At the r2SCAN level, LiNb5O8 in P21/c shows a d$_{NN}$(Li–O) of 1.86 Å and a d$_{NN}$(Nb–O) of 1.99 Å.

According to r2SCAN, MgO$_2$Zn in Pna2$_1$ has a Fröhlich polaron binding energy E$_p$ (hole) of 266 meV and a binding energy E$_b$ of the Frohlich electron polaron of 87 meV.

At the SCAN+rVV10 level, SiTe2 in I-42d shows an enthalpy of formation of 0.0 eV/atom.

At the HSE06 with spin–orbit coupling level, positive charge carriers (holes) in Ag$_3$FO$_4$Se in P$\bar{4}$3m shows a thermopower at room temperature for a doping level of 1e+18 cm⁻³ of 656 μV K⁻¹, a thermopower at room temperature for a doping level of 1e+19 cm⁻³ of 458 μV K⁻¹, a thermopower at room temperature for a doping level of 1e+20 cm⁻³ of 264 μV K⁻¹ and a thermopower at room temperature for a doping level of 1e+21 cm⁻³ of 106 μV K⁻¹.

At the HISS level, Al$_6$Cu$_3$Ni in Amm2 shows a density of states within about 0.2 eV of the Fermi energy of 0.299 states/eV per atom.

At the r2SCAN level, GaIn$_3$La$_8$ in Cmc2$_1$ shows a La 5d projected DOS at the Fermi level (states/eV per La atom) of 1.09, a La 4f projected DOS at the Fermi level (states/eV per La atom) of 0.12, an In 5s projected DOS at the Fermi level (states/eV per In atom) of 0.036, an In 5p projected DOS at the Fermi level (states/eV per In atom) of 0.34, a Ga 4s projected DOS at the Fermi level (states/eV per Ga atom) of 0.035 and a Ga 4p projected DOS at the Fermi level (states/eV per Ga atom) of 0.32.

At the r²SCAN+rVV10 and HSE06 level, C5H4MnN2O5 in P21 shows a longitudinal e$_{max}$ of 0.17 C/m2.

According to r2SCAN, Ga$_3$Ge$_2$Mg$_3$Ni in P$\bar{6}$2m has a Ni 3d projected DOS at the Fermi level (states/eV per Ni atom) of 0.081, a Ga 4s projected DOS at the Fermi level (states/eV per Ga atom) of 0.028, a Ga 4p projected DOS at the Fermi level (states/eV per Ga atom) of 0.14, a Ge 4s projected DOS at the Fermi level (states/eV per Ge atom) of 0.008 and a Ge 4p projected DOS at the Fermi level (states/eV per Ge atom) of 0.33.

According to r²SCAN+rVV10, orthorhombic Sr2OIF in No. 67 has a cell volume per atom of 24 Å³/atom.

According to r2SCAN, Mg2IrCu in Fm-3m has a 5d orbital population per Ir atom (occupied states) of 8.8, a DOS-weighted average of E − E$_F$ over occupied Ir 5d states of -2.21 eV, a 3d orbital population per Cu atom (occupied states) of 9.8 and a DOS-weighted average of E − E$_F$ over occupied Cu 3d states of -3.04 eV.

According to r²SCAN+rVV10, C$_6$H$_6$OS$_4$ in Cc has a cell volume per atom of 13 Å³/atom. Measurements on C6H6OS4 (Cc) find a volume of 13.40 Å³/atom (293 K, diffraction).

At the r²SCAN+rVV10 level, PdRh$_2$Te$_6$ in C2/m shows a mean net atomic charge of Pd from Bader analysis of -0.17 e, a mean net atomic charge of Rh from Bader analysis of -0.21 e and a mean net atomic charge of Te from Bader analysis of 0.10 e.

According to vdW-DF3-opt2, TmOCl in R-3m (remark: 4f moments left out) has a net spin moment of 0.0 μ_B/atom.

At the r2SCAN level, Sr2Pd6InGe in C2/m shows a 4s orbital population per Ge atom (occupied states) of 1.4, a DOS-weighted average of E − E$_F$ over occupied Ge 4s states of -9.29 eV, a 4p orbital population per Ge atom (occupied states) of 2.9 and a DOS-weighted average of E − E$_F$ over occupied Ge 4p states of -3.40 eV.

At the r2SCAN level, CaLaH5 in I41md shows an average Bader volume of Ca of 13.3 Å^3, an average Bader volume of La of 20.4 Å^3 and an average Bader volume of H of 9.9 Å^3.

According to r2SCAN, the (1 0 0) AsP$_4$Y surface in P2$_1$/m (Y termination above As, from the bulk band edges) has a surface electron affinity of 4.6 eV.

At the r2SCAN level, Ge$_5$Pd$_3$Pr$_2$ in Ibam shows a resistivity–mean free path product along the worst axis of 42.0 ×10⁻¹⁶ Ω m².

At the HSE06 level, H at an interstitial site in alpha-quartz O$_2$Si in P3$_2$21 shows a metastable charge-state transition level (0/+) referenced to the VBM of 5.57 eV, a metastable charge-state transition level (0/+) under the CBM of 2.21 eV, a metastable charge-state transition level (-/0) referenced to the VBM of 4.68 eV and a metastable charge-state transition level (-/0) under the CBM of 3.11 eV.

According to r²SCAN+U, Li$_2$MnO$_4$Si in Pmn2$_1$ (temp. 600 K) has an a-axis lattice thermal conductivity of a single 100 nm grain of 4.8 W/mK, a grain-interior phonon thermal conductivity parallel to b at 100 nm grain size of 2.5 W/mK and an intragrain lattice thermal conductivity along c for a grain size of 100 nm of 3.5 W/mK.

At the r²SCAN+rVV10 level, orthorhombic Gd$_3$NbO$_7$ (111) grown on orthorhombic SiS$_2$ (110) shows a work per unit area to separate the interface into two free surfaces of 0.67 J/m^2, a minimum distance across the interface d$_{min}$ of 1.63 Å and an interface dipole of -1.10 eV.

According to r2SCAN, antiperovskite Ca3BiN in Pm-3m has a κ$_L$ along the highest-κ direction at room temperature (r2SCAN, BTE) of 5.12 W/mK.

At the r²SCAN+U level, the (0 1 0) NbO$_4$V surface in C2/m (a half layer of NbO4V termination above NbO4V) shows a local moment on the vanadium atoms nearest the surface of 1.44 Bohr magnetons.

At the WC level, Al$_3$As$_2$InSb$_2$ in R3m ((0001) in-plane biaxial strain of -2.25%) shows a computed E$_{gap}$ of 0.0 eV.

According to SCAN, InN$_3$Sc$_2$ in I4/mmm has a computed min. direct gap of 0.959 eV.